Ionization energy
- K: 4.34 eV
- Ca: 6.11 eV
- Sc: 6.56 eV
- Ti: 6.83 eV
- V: 6.75 eV
- Cr: 6.77 eV